Calculated properties

Rb2U3HfO12 [R-3m] by r2SCAN -> NN U–O separation 2.00 Å, NN Hf–O separation 2.07 Å, NN Rb–O separation 3.40 Å
ZnGa2SnP4 [I-42m] by r2SCAN -> ΔEf -0.39 eV/atom
HfZrPt2Ga4 [Amm2], at a pressure of 4 GPa by MACE-MPA-0 (machine-learned potential) -> softest optical mode frequency at q = 0 (negative if unstable) 74.22 cm^-1
Chevrel-phase Mo6AgSe8 by r2SCAN -> lattice parameter along the a axis 9.807 Å, lattice parameter c 11.34 Å, ρ 6.935 g/cm³, average nearest-neighbor distance 2.543 Å; vs experimental value: a = 9.65, c = 11.3 Å (rhombohedral, hexagonal axes)
MnTe(0001) [P6_3/mmc] covered by Nb(111) [Im-3m] by r2SCAN+rVV10 (remark: this method failed a lab check: work of separation) -> separation work 2.44 J/m²
Cu2ZnSnS4 (copper zinc tin sulfide) [P-42c], n-type conduction by r2SCAN + SOC (remark: The undoped crystal's own electrons and holes change the coefficient by 10 μV/K or more up to 10¹⁸ per cm³ at 600 K and up to 10¹⁹ at 900 K, and the second set's often at heavier doping and lower temperature too. Those values hang on the gap, and on giving electrons and holes the same relaxation time. r2SCAN usually makes a gap too narrow. HSE06 gives these bands a gap of 1.28 eV) -> thermoelectric power (TEP) at room temperature with doping of 1e+18 per cubic centimetre -232 uV/K, thermoelectric power (TEP) at room temperature with doping of 1e+19 per cubic centimetre -86 uV/K, thermoelectric power (TEP) at room temperature with doping of 1e+20 per cubic centimetre -41 uV/K
La9Mg3Co2 [P-3m1] by r2SCAN -> Drude plasma frequency 2.73 eV, vF,rms 2.54 ×10⁵ m/s, interconnect figure of merit ρλ 18.5 ×10⁻¹⁶ Ω m², ωp,min 2.69 eV, maximum plasma frequency 2.83 eV, ρλ along the most favorable axis 16.8 ×10⁻¹⁶ Ω m²
BaAuSb3 [P2_1/m] by r2SCAN+rVV10 -> Drude plasma frequency 4.46 eV, vF,rms 8.31 ×10⁵ m/s, interconnect figure of merit ρλ 21.7 ×10⁻¹⁶ Ω m², ωp,min 1.50 eV, maximum plasma frequency 6.48 eV, ρλ along the most favorable axis 10.6 ×10⁻¹⁶ Ω m²
OsPS [P2_1/c], T = 600 K by r2SCAN -> median mean free path of heat-carrying phonons 77 nm, median group velocity of heat-carrying phonons 3.6 km/s, median τph (heat carriers) 20 ps
(10-12)-oriented CaMg2Sb2 surface [P-3m1], a half layer of Ca termination above Mg, from the bulk band edges by r2SCAN+rVV10 -> E_vac − E_CBM 2.45 eV
TiGeO4 [Cmmm] by an optimally tuned hybrid with spin-orbit coupling -> computed bandgap 3.37 eV
Ta2Rh3Pt3 [Pmmm] by r2SCAN -> C11 433 GPa, C12 217 GPa, C13 217 GPa, C22 432 GPa, C23 218 GPa, C33 429 GPa
K2Se2 (dipotassium diselenide) [P-62m], hole carriers by r2SCAN + SOC (remark: The undoped crystal's own electrons and holes change the coefficient by 10 μV/K or more up to 10¹⁹ per cm³ at 900 K, and the second set's often at heavier doping and lower temperature too. Those values, of which some even have their sign reversed, hang on the gap, and on giving electrons and holes the same relaxation time. r2SCAN usually makes a gap too narrow. HSE06 gives these bands a gap of 1.54 eV) -> peak relaxation-time-normalized power factor at room temperature 6.0 ×10¹⁰ W/(m K² s), peak relaxation-time-normalized power factor at 600 K 18 ×10¹⁰ W/(m K² s), peak relaxation-time-normalized power factor at 900 K 31 ×10¹⁰ W/(m K² s)
InSbSe [Cm] by r2SCAN -> refractive index n for polarisation along θ = 29° from z, φ = 180° from x 2.605, refractive index n for polarisation along θ = 61° from z, φ = 0° from x 2.728, refractive index for light polarized along the b axis 2.977
CsAuZnTe2 [Cmme] by HSE06 -> volume per atom 36.0 A^3/atom
TiNb3N4 [Pm-3m] by r2SCAN -> net magnetization 0.00 μB per atom
Cu2Fe3Sn(PO4)6 [P1] by HSE06 -> max abs(m) in Fe atomic spheres 4.04 Bohr magnetons, max abs(m) in Cu atomic spheres 0.92 Bohr magnetons, max abs(m) in O atomic spheres 0.12 Bohr magnetons
Sm2Cu3As3 [Pnma] by r2SCAN -> DOS at the Fermi level 0.056 per eV per atom
InGaP2(112) [P-4m2] [zincblende (110)]/AlInP2(100) [P-4m2] [zincblende (110)] heterointerface, fit 3 by r2SCAN+rVV10 (remark: not checked against measurements) -> VBO (film relative to the substrate) 0.24 eV, CBO (film relative to the substrate) -0.18 eV
La5Au2 [C2/c] by r2SCAN -> La 5d partial density of states at the Fermi level per eV per La atom 1.04, La 4f partial density of states at the Fermi level per eV per La atom 0.12, Au 5d partial density of states at the Fermi level per eV per Au atom 0.070
C18H16Cl2N2O2 [P-1] by r2SCAN+rVV10 -> average C Bader charge 0.17 e, average H Bader charge 0.17 e, average O Bader charge -1.27 e, average N Bader charge -1.34 e, average Cl Bader charge -0.26 e
hcp magnesium metal [P6_3/mmc], (0001) in-plane biaxial strain of +3% by PBEsol (remark: doubtful: the k-mesh, or the interpolation on it, may be too coarse) -> volume per atom 23.4 A^3/atom; vs experimental value: unstrained Mg (P63/mmc): volume = 23.79 Å³/atom (diffraction)
Ba2Fe2O5 (dibarium ferrite) [C2/c] by r2SCAN -> mean local plus induced spin moment per Fe atom 4.64 Bohr magnetons
GdAg2 [I4/mmm], (110) surface, 13.0 Å film by r2SCAN -> density of states within about 0.2 eV of the Fermi energy 0.525 states/eV per atom, spin polarization ratio near the Fermi energy 4.05 %, highest spin magnetic moment among all atomic sites 7.294 Bohr magnetons
LuZr2N3 [Immm] by the Boltzmann equation for a metal (r2SCAN, scaled by Ziman's formula, with PBEsol's spin-orbit correction) -> phonon contribution to the resistivity at 77 K from Ziman's formula with the r2SCAN functional and any spin-orbit coupling (SOC) correction 1.28 μΩ cm
La2SnI8 [C2/m] by r2SCAN+rVV10 -> energy above the convex hull 25 meV atom⁻¹, cohesive energy of the solid 3.55 eV/atom, ρ 5.22 g/cm³, ΔHf (incl. SOC) -1.389 eV/atom
Ag2CO3 (silver(I) carbonate) [P2_1/m], (11-1) slab, Ag termination above 2 O, from the bulk band edges by r2SCAN -> VBM depth below vacuum 5.20 eV
TaNi7 [Fm-3m] by mBEEF -> volume per atom 11.2 A^3/atom
Ta3AuC2 [P6_3/mmc] by r2SCAN -> DOS at the Fermi level 0.30 per eV per atom
MgC2O4 (anhydrous magnesium oxalate) [P2_1/c] by r2SCAN shifted to the HSE06 gap -> zero-frequency electronic refractive index 1.67, high-frequency dielectric constant 2.78, real part of the complex refractive index at 589 nm 1.69, double refraction at long wavelengths 0.253, refractive-index anisotropy at 589 nm 0.265, Abbe number 48
Y3ZrPt12 [P4/mmm] by r2SCAN -> Vzz(Zr) -1.10 ×10²¹ V/m², quadrupole asymmetry parameter for zirconium 0.00, magnitude of e²qQ/h at the Zr site 4.70 MHz, max. NQR freq. (Zr) 1.41 MHz
SrAl2Ge2 [P-3m1], neutral missing aluminum atom (VAl), Al-rich by r2SCAN -> formation energy E_f 2.32 eV